In the lab, Hf3Ni2Si3 (Cmcm) shows a volume of 15.35 Å³/atom (diffraction). With r2SCAN, we obtain for orthorhombic Hf3Ni2Si3 in Cmcm a volume of 15.1 Å³/atom.
With r2SCAN, we obtain for rhombohedral Ti2MoN3 in R-3m a volume of 9.7 Å³/atom.
Calculations on rhombohedral BaScSe2 in R-3m with r2SCAN+rVV10 yield a volume of 26.4 Å³/atom.
With r2SCAN, we obtain for orthorhombic Co3Ga2Ge in Cmmm (nonmagnetic calculation) a volume of 11.6 Å³/atom.